Computed values

Formula; Symmetry; Theory; Result; experiment
AgTlMnTe2; F222; r2SCAN meta-GGA; "directional harmonic mean hole mass ⟨1/mh*⟩⁻¹ 0.450 m₀; largest on-site spin moment 4.189 Bohr magnetons"; -
UAsSe; P4/nmm; MVS; total magnetic moment per atom 0.9 μB per atom; saturation moment per atom 0.43 μB (4.2 K, spontaneous moment from easy-axis magnetisation)